Calculated properties

crystal; space group; case; method; result; experiment
TiW3Al2C2; P3m1; -; PBEsol; "lowest zone-center optical phonon frequency (negative if imaginary) 65.16 1/cm; phonon-limited in-plane resistivity ρab at 300 K 20.60 μΩ·cm; phonon contribution to the c-axis resistivity at 300 K 162.2 μΩ·cm; dimensionless electron–phonon coupling λel-ph 0.384; electron MFP at 300 K 5.920 nm"; -
monoclinic MnAgF₄; P2₁/c; -; r2SCAN; "spin polarisation of the current along its most favourable direction 0.0 %; maximum altermagnetic spin splitting 0.00 eV; mean altermagnetic band splitting 0.000 eV; altermagnetic (AM) stabilisation energy ΔE = min(E_non-AM) − min(EAM) -8.2 meV per magnetic atom"; -
orthorhombic Ag₂Ca₂Li; Immm; -; PBEsol; net magnetic moment μ 0.0 μB/atom; -
rhombohedral AlGa₃O₆; R3; -1% biaxial strain in the (0001) plane; PBE; "hole effective mass (harmonic mean over directions) 1.424 m0; energy relative to the unstrained structure 3.159 meV atom⁻¹; ⟨σ∥⟩ (tension positive) -4.873 GPa"; -
RuIrCuPt; P4mm; -; PET-OMat-S (machine-learned potential); ΔHf 0.0 eV atom⁻¹; -
AlGeF7; Imma; -; HSE06; calculated band gap 8.4 eV; -
tetragonal Zn₂SSe; P4̄m2; -; r²SCAN+rVV10; mean atomic volume 21 Å³/atom; -
tetragonal IrCo₂Ta; I4/mmm; -; r2SCAN; "ρ 15.32 g/cm3; energy relative to competing phases 91 meV atom⁻¹; cohesion energy 6.37 eV atom⁻¹; density of states at the Fermi level 0.34 per eV per atom"; -
cubic ZnS; -; -; PBEsol; calculated band gap 2.1 eV; band gap = 3.54 eV (zincblende, 300 K, direct)
monoclinic Mn₂NiRbO₆; Cm; -; r2SCAN; "ρ 4.10 g/cm3; cohesion energy 4.73 eV atom⁻¹"; -
Co2(AsO4)Cl; P21/m; -; r2SCAN; mean atomic volume 14 Å³/atom; volume = 13.98 Å³/atom (diffraction)
diamond-cubic Ge; -; -; r2SCAN; "Hill-averaged Poisson ratio 0.201; HV (empirical estimate) 8.296 GPa; longitudinal sound speed in the polycrystalline material 5.281 km s⁻¹; polycrystalline shear wave velocity 3.231 km s⁻¹; Debye temperature ΘD from the average sound velocity 373.9 K"; Poisson's ratio = 0.27 (298 K), microindentation hardness = 800 kgf/mm², or 7.85 GPa (single crystal), longitudinal speed of sound = 5400 m/s (low frequency), transverse speed of sound = 3.1 km/s (293 K), Debye temperature = 370 K (diamond structure, approximate value)
TiNiGe; R3m; -; r2SCAN; "ρ 6.91 g/cm3; energy relative to competing phases 45 meV atom⁻¹; cohesion energy 5.11 eV atom⁻¹; density of states at the Fermi level 0.09 per eV per atom"; TiNiGe (NiTiSi type, Pnma): density = 7.11 g/cm³ (293 K, X-ray density, X-ray diffraction)
KPdCrF6; Pmmm; -; r²SCAN+U; "ρ 3.81 g/cm3; energy relative to competing phases 51 meV atom⁻¹"; -
CaF2; Fm-3m; -; PBE; hole effective mass (harmonic mean over directions) 2.041 m0; -
orthorhombic Hf₂InO₅F; Imm2; -; HSE06; "calculated smallest valence-to-conduction band separation at the same k-point 5.06 eV; ρ 9.43 g/cm3; energy relative to competing phases 119 meV atom⁻¹"; -